DFT results

Task: estimate the r2SCAN result for Sr2Au4Zn3Ge in P-4m2.
Answer: bulk elastic modulus 77 GPa

Task: estimate the HSE06+D3, Reuss's bound, as under hydrostatic pressure result for KCN in Pmmn.
Answer: bulk elastic modulus 18 GPa
In experiments on KCN (cubic, Fm-3m), the bulk modulus is 14.3 GPa (single crystal, 298 K, derived from single-crystal elastic constants).

Task: estimate the r2SCAN+rVV10 result for SbAsSe3 in Pnma.
Answer: bulk elastic modulus 32 GPa

Task: estimate the PBEsol result for Sn7S5Se2 in R-3m.
Answer: bulk elastic modulus 59 GPa

Task: estimate the r2SCAN result for Sc3GaO6 in Cmc21.
Answer: bulk elastic modulus 173 GPa

Task: estimate the r2SCAN+U result for Gd3CuO6 in Ia-3.
Answer: bulk elastic modulus 126 GPa

Q: What does r2SCAN give for molybdenum diphosphide in Cmc21?
A: The bulk elastic modulus is 182 GPa.
As measured, it has a bulk modulus of 238 GPa (equation-of-state fit to compression data).

Q: What does r2SCAN give for Ba2Rh5Si4 in Fmmm?
A: The bulk elastic modulus is 117 GPa.

Q: What does r2SCAN give for K2Cu3P4O12F4 in P21/c?
A: The bulk elastic modulus is 36 GPa.

Q: What does r2SCAN+rVV10 give for CuInTiTe3 in Cmcm?
A: The bulk elastic modulus is 38 GPa.

Task: estimate the SevenNet-0 (machine-learned potential) result for MoCo7 in Pmmm.
Answer: bulk elastic modulus 223 GPa

Q: What does r2SCAN+rVV10 give for Cu5Sn2Te7 in C2?
A: The bulk elastic modulus is 57 GPa.

Q: What does r2SCAN+U give for LuWO4 in P2/c?
A: The bulk elastic modulus is 177 GPa.

Q: What does r2SCAN give for TaFeGe in Pnma?
A: The bulk elastic modulus is 185 GPa.

Q: What does r2SCAN give for TiSiSe in P4/nmm?
A: The bulk elastic modulus is 52 GPa.

Q: What does AM05 give for copper in Fm-3m?
A: The bulk elastic modulus is 166 GPa.
In the lab, it shows a bulk modulus of 140 GPa (fcc).

Q: What does r2SCAN give for Ti3S in Cmcm?
A: The bulk elastic modulus is 149 GPa.

Q: What does r2SCAN+rVV10 give for Rb5Te3 in I4/m?
A: The bulk elastic modulus is 16 GPa.

Task: estimate the r2SCAN result for Sc5OsZn4 in P4/mmm.
Answer: bulk elastic modulus 95 GPa

Q: What does r2SCAN give for Cr4Ge2CN in P-3m1?
A: The bulk elastic modulus is 158 GPa.

Q: What does PBEsol give for Ca2Cr2O5 in P4/mmm (remark: not the ground state)?
A: The bulk elastic modulus is 136 GPa.

Task: estimate the r2SCAN+rVV10 result for Er6IrI10 in P-1.
Answer: bulk elastic modulus 23 GPa

Task: estimate the r2SCAN+U+rVV10 result for Cu3O2(BO3) in P21/c.
Answer: bulk elastic modulus 99 GPa

Q: What does PBEsol give for YZrIn in I4mm?
A: The bulk elastic modulus is 75 GPa.

Task: estimate the r2SCAN result for Mg4RhAu3 in P4/mmm.
Answer: bulk elastic modulus 100 GPa

Task: estimate the r2SCAN+rVV10 result for C12H8CdI2N2 in C2/c.
Answer: bulk elastic modulus 14 GPa

Task: estimate the r2SCAN result for calcium pyroniobate in Fd-3m.
Answer: bulk elastic modulus 155 GPa

Task: estimate the r2SCAN result for Zr6GeP2 in P-62m.
Answer: bulk elastic modulus 139 GPa

Task: estimate the r2SCAN result for WMo2 in Fmmm.
Answer: bulk elastic modulus 288 GPa

Q: What does r2SCAN give for Ca2LaAgF8 in P4/mmm?
A: The bulk elastic modulus is 83 GPa.

Task: estimate the r2SCAN result for DyNiIn in P-62m.
Answer: bulk elastic modulus 95 GPa

Task: estimate the r2SCAN result for ScTi2N3 in Immm.
Answer: bulk elastic modulus 266 GPa